Computed values

Cu3 Mo2 Ni3 [P-6m2, No. 187]; DFT-r2SCAN; lattice parameter a 5.177 Å; cell parameter along the c axis 4.185 Å; density 9.550 g/cm3; mean nearest-neighbour distance 2.542 Å; avg. distance from Mo to its 12 NNs 2.583 Å
dibarium titanate (Ba2TiO4) [P21/c, No. 14]; DFT-HSE06; average volume per atom 17.8 Å³ per atom [observed: volume = 17.65 Å³/atom (diffraction)]
Mg1 O20 V8 [Pm, No. 6]; r²SCAN+U+rVV10; density 3.56 g/cm3
Sc2TeSe2 [Immm]; DD-r²SCANH with spin-orbit coupling; theoretical E_gap 1.26 eV